DFT results

Compound  Symmetry  measured  Theory  Remark  Result
triclinic C9H16Cl2NO8Pr  P-1, No. 2  -  HSE06  4f levels left out  theoretical minimum direct energy gap 4.38 eV
monoclinic SrZrBr6  C2/m, No. 12  -  HSE06  -  theoretical minimum direct energy gap 3.79 eV; theoretical energy gap including spin-orbit interaction 3.52 eV; theoretical lowest direct bandgap including spin-orbit interaction 3.72 eV
monoclinic Ba2Ir3O8  C2/m, No. 12  -  r2SCAN  -  theoretical minimum direct energy gap 0.27 eV
12R-Cs2NaAlF6  -  -  HSE06  -  theoretical minimum direct energy gap 9.24 eV; theoretical energy gap including spin-orbit interaction 9.20 eV
trigonal K3PaTa2O9  P-3m1, No. 164  -  r2SCAN  -  theoretical minimum direct energy gap 3.44 eV; theoretical energy gap including spin-orbit interaction 3.25 eV
cascandite (CaScSi3O8(OH))  -  -  HSE06  -  theoretical minimum direct energy gap 7.19 eV; theoretical energy gap including spin-orbit interaction 7.19 eV
YSe2Cl2  C2/m  -  HSE06  -  theoretical minimum direct energy gap 1.76 eV; theoretical energy gap including spin-orbit interaction 1.63 eV
monoclinic Ba2AlF7  C2/c, No. 15  -  r2SCAN  -  theoretical minimum direct energy gap 7.52 eV
orthorhombic Sr2YCu2NiO7  Ima2, No. 46  -  HSE06  -  theoretical minimum direct energy gap 2.22 eV
orthorhombic K2SiN2  Ibam, No. 72  -  HSE06  -  theoretical minimum direct energy gap 3.52 eV; theoretical energy gap including spin-orbit interaction 3.22 eV
LiScCl4  P2/m  -  r2SCAN+rVV10  -  theoretical minimum direct energy gap 3.46 eV
monoclinic BiInS3  P21/m, No. 11  BiInS3 (Pnma): band gap = 1.3 eV (film, 500 nm, optical absorption)  GW (G0W0 from r2SCAN)  -  theoretical minimum direct energy gap 2.29 eV; QP renormalization factor Z_VBM 0.76; quasiparticle residue at the bottom of the conduction band 0.79; theoretical energy gap including spin-orbit interaction 1.56 eV; theoretical lowest direct bandgap including spin-orbit interaction 1.72 eV
monoclinic SrGa2I4  C2/m, No. 12  -  HSE06  -  theoretical minimum direct energy gap 3.03 eV; theoretical energy gap including spin-orbit interaction 2.93 eV; theoretical lowest direct bandgap including spin-orbit interaction 2.93 eV
monoclinic BaTbAgS3  C2/m, No. 12  -  HSE06  4f levels left out  theoretical minimum direct energy gap 1.86 eV
monoclinic GaSnBrCl4  C2/m, No. 12  -  HSE06  -  theoretical minimum direct energy gap 3.97 eV; theoretical energy gap including spin-orbit interaction 3.87 eV; theoretical lowest direct bandgap including spin-orbit interaction 3.93 eV
triclinic C24H36N2O6  P-1, No. 2  -  HSE06  -  theoretical minimum direct energy gap 3.75 eV; theoretical energy gap including spin-orbit interaction 3.75 eV
C16H14ClNO  P21  -  HSE06  -  theoretical minimum direct energy gap 5.06 eV; theoretical energy gap including spin-orbit interaction 5.01 eV
tetragonal Fr2PdH4  P42/mnm, No. 136  -  HSE06  -  theoretical minimum direct energy gap 4.25 eV; theoretical energy gap including spin-orbit interaction 4.22 eV; theoretical lowest direct bandgap including spin-orbit interaction 4.22 eV
monoclinic Y3ReO8  P21/c, No. 14  -  HSE06  -  theoretical minimum direct energy gap 3.08 eV; theoretical energy gap including spin-orbit interaction 2.96 eV; theoretical lowest direct bandgap including spin-orbit interaction 2.96 eV
trigonal Sr3NiNb2O9  P-3m1, No. 164  -  r2SCAN+U  -  theoretical minimum direct energy gap 3.27 eV
cubic AgHfF6  Fm-3m, No. 225  -  HSE06  -  theoretical minimum direct energy gap 2.49 eV; theoretical energy gap including spin-orbit interaction 2.25 eV
tetragonal ordered LiTa0.5Nb0.5RuGe  P-4m2, No. 115  -  HSE06  -  theoretical minimum direct energy gap 2.05 eV; theoretical energy gap including spin-orbit interaction 1.02 eV; theoretical lowest direct bandgap including spin-orbit interaction 1.94 eV
triclinic C6H15F4NS  P-1, No. 2  -  HSE06  -  theoretical minimum direct energy gap 5.29 eV; theoretical energy gap including spin-orbit interaction 5.25 eV
orthorhombic RbSbB2O6  Pmn21, No. 31  -  HSE06  -  theoretical minimum direct energy gap 5.27 eV; theoretical energy gap including spin-orbit interaction 4.83 eV; theoretical lowest direct bandgap including spin-orbit interaction 5.28 eV
orthorhombic Rb3CuCl5  Ibam, No. 72  -  HSE06  -  theoretical minimum direct energy gap 2.30 eV
β-MnO2  -  band gap = 0.26 eV (powder)  HSE06  -  theoretical minimum direct energy gap 1.76 eV
monoclinic Na2CuV2O4F6·2H2O  P21/c, No. 14  -  HSE06  -  theoretical minimum direct energy gap 4.09 eV
trigonal InAlVCl6  P-31c, No. 163  -  HSE06  -  theoretical minimum direct energy gap 3.76 eV
orthorhombic Cu3VTe2Se2  Cmm2, No. 35  -  HSE06  -  theoretical minimum direct energy gap 1.54 eV; theoretical energy gap including spin-orbit interaction 1.14 eV
Na3PaPu3Se8  R-3m  -  HSE06  -  theoretical minimum direct energy gap 1.73 eV
monoclinic AgCuTiTe3  C2/m, No. 12  -  HSE06  -  theoretical minimum direct energy gap 0.77 eV
tetragonal ZnAu2O4  I41/amd, No. 141  -  HSE06  -  theoretical minimum direct energy gap 3.12 eV; theoretical energy gap including spin-orbit interaction 2.52 eV